Simulation summary

half-Heusler LiZnP was studied in PET-OMAD-S (machine-learned potential), where its lowest zone-center optical phonon frequency (negative if imaginary) equals 236.8 cm⁻¹, its isotropically averaged linear thermal expansion coefficient (TEC) at 300 K equals 16.77 10⁻⁶/K, its average Grüneisen parameter at 300 K equals 1.452, its heat capacity at 300 K under constant pressure equals 66.45 J/(mol K) and its S(298.15 K) equals 73.74 J/(mol K).
Within PBEsol with the coupling to phonons, BaRh2P2 in I4/mmm is found to have a linear specific heat coefficient of 10.70 mJ/(mol K²). Measurements on it find a Sommerfeld coefficient of 9.2 mJ/(mol K²) (from 0.5 to 1.0 K, by heat capacity, on single crystals).
Within PBEsol, wurtzite AlN in P63mc (10 GPa) is found to have a lowest zone-center optical phonon frequency (negative if imaginary) of 235.0 cm⁻¹, an isotropically averaged linear thermal expansion coefficient (TEC) at 300 K of 2.147 10⁻⁶/K, a linear thermal expansion coefficient perpendicular to the c axis at 300 K of 2.457 10⁻⁶/K, a c-axis coefficient of thermal expansion (CTE) at 300 K of 1.529 10⁻⁶/K, an average Grüneisen parameter at 300 K of 0.634 and a heat capacity at 300 K under constant pressure of 29.28 J/(mol K). Measurements on AlN (P63mc) at ambient pressure find a linear thermal expansion coefficient of 4.4 10⁻⁶/K (ceramic, approximate) and a heat capacity of 29.6 J/(mol K) (300 K). Measurements on AlN (hexagonal, P63mc) at ambient pressure find a linear thermal expansion coefficient of 4.2 10⁻⁶/K (along c). Measurements on AlN (wurtzite, P63mc) at ambient pressure find a linear thermal expansion coefficient of 5.3 10⁻⁶/K (in the basal plane, 293 to 1073 K, X-ray diffraction).
Within PBEsol, quasi-harmonic to first order, at constant pressure, ZrBeSi in P63/mmc is found to have an isobaric heat capacity Cp at 300 K (PBEsol) of 59.1 J/(mol K).
W2Te3O15 in R-3c (element: Te) was studied in a learned potential, harmonic, on a structure that the potential relaxed and DFT didn't, where its edge ratio ν_high/ν_low of the lowest-lying vibrational band gap predicted by an ML potential (1 for a gapless spectrum) equals 1.18, its ZPE (MLIP) equals 78.6 meV atom⁻¹, its S_vib (298 K, MLIP) equals 326 J/(mol K), its tellurium phonon band centre from a machine-learned interatomic potential equals 264 cm⁻¹ and its single-axis rms vibrational amplitude of tellurium at 298 K with a machine learning interatomic potential equals 0.051 Å.
Within a learned potential, quasi-harmonic to first order, at constant pressure, on a structure that the potential relaxed and DFT didn't, NdEuAlO4 in I4mm is found to have a constant-pressure heat capacity at 300 K from a machine-learning potential of 140.0 J/(mol K).
Within PBEsol, harmonic, Ba4Bi2O in I4mm (element: Ba) is found to have a top-to-bottom frequency ratio of the lowest-lying gap in the PBEsol phonon spectrum (1 when there is no gap) of 1.23, an E_ZPE from PBEsol phonons of 17.6 meV atom⁻¹, a phonon entropy at 298 K calculated with the PBEsol functional of 346.5 J/(mol K), an average Ba vibrational frequency (PBEsol) of 75 cm⁻¹, a PBEsol average force constant of barium of 53 N/m and a Ba RMS thermal displacement per Cartesian direction at 0 K from PBEsol of 0.0438 Å.
SrTcB4 in Pbam was studied in a learned potential, quasi-harmonic to first order, at constant pressure, on a structure that the potential relaxed and DFT didn't, where its constant-pressure heat capacity at 300 K from a machine-learning potential equals 101.4 J/(mol K).
Rb6TeSe2 in Immm was studied in PET-OMAD-S (machine-learned potential), where its isotropically averaged linear thermal expansion coefficient (TEC) at 300 K equals 27.24 10⁻⁶/K, its average Grüneisen parameter at 300 K equals 1.253, its heat capacity at 300 K under constant pressure equals 228.96 J/(mol K) and its S(298.15 K) equals 483.03 J/(mol K).
Within PET-MAD, harmonic (on a structure that the potential relaxed and DFT didn't), KSrAs in P63/mmc (at: M) is found to have an edge ratio ν_high/ν_low of the lowest-lying vibrational band gap predicted by an ML potential (1 for a gapless spectrum) of 1, a ZPE (MLIP) of 20.4 meV atom⁻¹, a S_vib (298 K, MLIP) of 128.4 J/(mol K), a harmonic heat capacity at 298 K by a learned potential of 72.9 J/(mol K) and a softest M-point phonon frequency from a machine-learned force field (MLFF, imaginary given as negative) of 27 cm⁻¹.
Lu2TiNbC4 in P2/m was studied in a learned potential, quasi-harmonic to first order, at constant pressure, on a structure that the potential relaxed and DFT didn't, where its constant-pressure heat capacity at 300 K from a machine-learning potential equals 156.0 J/(mol K).
Within r²SCAN, harmonic, at constant volume, layered antiperovskite Li7O2Br3 is found to have a constant-volume heat capacity at 298 K (r2SCAN, harmonic approximation) of 252 J/(mol K).
Within PBEsol, quasi-harmonic to first order, at constant pressure, with the electrons' part, if any, Zn2Hf5O11F2 in P1 is found to have an isobaric heat capacity Cp at 300 K (PBEsol) of 400 J/(mol K).
CsCl-type LaMg was studied in PBEsol with the coupling to phonons, where its linear specific heat coefficient equals 7.79 mJ/(mol K²). Measurements on it find a Sommerfeld coefficient of 6.8 mJ/(mol K²) (specific heat).
Within PBEsol, harmonic, Li5BiS4 in R-3m is found to have a top-to-bottom frequency ratio of the lowest-lying gap in the PBEsol phonon spectrum (1 when there is no gap) of 1, an E_ZPE from PBEsol phonons of 48.2 meV atom⁻¹, a phonon entropy at 298 K calculated with the PBEsol functional of 246 J/(mol K) and a constant-volume heat capacity at 298 K (PBEsol, harmonic approximation) of 216 J/(mol K).
Ti3PdPt2Ge3 in P3m1 (temperature: 300) was studied in PET-OMAD, anharmonic (SCPH), at 300 K, on a structure that the potential relaxed and DFT didn't, where its V(300 K) from SCPH with an ML potential equals 17.32 Å³/atom and its MLP-based SCPH phonon entropy Sph at 300 K equals 277.2 J/(mol K).
spinel CaFe2O4 was studied in a learned potential, harmonic, on a structure that the potential relaxed and DFT didn't, where its edge ratio ν_high/ν_low of the lowest-lying vibrational band gap predicted by an ML potential (1 for a gapless spectrum) equals 1.03, its ZPE (MLIP) equals 63.0 meV atom⁻¹ and its S_vib (298 K, MLIP) equals 133.0 J/(mol K). When CaFe2O4 (Pnma) is measured, the standard entropy is 34.74 cal/(mol K) (298 K).
Within PBEsol, lonsdaleite Ge (1.5 GPa) is found to have a lowest zone-center optical phonon frequency (negative if imaginary) of 43.23 cm⁻¹, an isotropically averaged linear thermal expansion coefficient (TEC) at 300 K of 4.865 10⁻⁶/K, a linear thermal expansion coefficient perpendicular to the c axis at 300 K of 4.670 10⁻⁶/K, a c-axis coefficient of thermal expansion (CTE) at 300 K of 5.253 10⁻⁶/K, an average Grüneisen parameter at 300 K of 0.641 and a heat capacity at 300 K under constant pressure of 23.09 J/(mol K). In experiments on Ge (Fd-3m) at ambient pressure, the linear thermal expansion coefficient is 5.8 10⁻⁶/K (300 K) and the Grüneisen parameter is 0.8 (298 K). In experiments on Ge (diamond cubic, Fd-3m) at ambient pressure, the linear thermal expansion coefficient is 5.7 10⁻⁶/K (298 K). In experiments on Ge (diamond, Fd-3m) at ambient pressure, the heat capacity is 22.5 J/(mol K) (273 to 373 K).
HfTe in P-6m2 (element: Te) was studied in r²SCAN+rVV10, harmonic, where its r2SCAN ratio of the top to the bottom of the first phonon gap (1 if gapless) equals 1, its r2SCAN-calculated energy of zero-point motion equals 25.1 meV atom⁻¹, its harmonic vibrational entropy at 298 K from r2SCAN equals 75.4 J/(mol K), its tellurium phonon band centre ωav (r2SCAN) equals 150 cm⁻¹, its mean force constant of Te (r2SCAN) equals 182 N/m and its one-dimensional root-mean-square displacement of tellurium at 0 K from r2SCAN equals 0.0316 Å.
T′-Sm2CuO4 in I4/mmm was studied in PBEsol, harmonic, at constant volume, where its constant-volume heat capacity at 298 K (PBEsol, harmonic approximation) equals 144.9 J/(mol K). Measurements on it find a heat capacity of 157.9 J/(mol K) (polycrystal, 298 K, DSC).
TlVI4 in P-1 was studied in a learned potential, harmonic, on a structure that the potential relaxed and DFT didn't, where its edge ratio ν_high/ν_low of the lowest-lying vibrational band gap predicted by an ML potential (1 for a gapless spectrum) equals 1.07, its ZPE (MLIP) equals 16.8 meV atom⁻¹ and its S_vib (298 K, MLIP) equals 312.6 J/(mol K).
Within PET-OMAD-S (machine-learned potential), chalcopyrite CuGaTe2 in I-42d is found to have an isotropically averaged linear thermal expansion coefficient (TEC) at 300 K of 8.525 10⁻⁶/K, an average Grüneisen parameter at 300 K of 0.919, a heat capacity at 300 K under constant pressure of 96.64 J/(mol K) and a S(298.15 K) of 164.00 J/(mol K). Measurements on it find a linear thermal expansion coefficient of 6.9 10⁻⁶/K (chalcopyrite, 300 K).
Within PET-OMAD-S (machine-learned potential), LiTlSe2 in I-42d is found to have a lowest zone-center optical phonon frequency (negative if imaginary) of 42.88 cm⁻¹, an isotropically averaged linear thermal expansion coefficient (TEC) at 300 K of 5.381 10⁻⁶/K, an average Grüneisen parameter at 300 K of 0.334, a heat capacity at 300 K under constant pressure of 92.96 J/(mol K) and a S(298.15 K) of 157.20 J/(mol K).
Within PBEsol, scheelite SrWO4 in I41/a is found to have an isotropically averaged linear thermal expansion coefficient (TEC) at 300 K of 11.81 10⁻⁶/K, an average Grüneisen parameter at 300 K of 1.143, a heat capacity at 300 K under constant pressure of 116.64 J/(mol K) and a S(298.15 K) of 141.84 J/(mol K). In experiments on it, the linear thermal expansion coefficient is 27.3 10⁻⁶/K (scheelite, single crystal, along c), the heat capacity is 125.5 J/(mol K) (298 K) and the standard entropy is 133.9 J/(mol K) (298 K).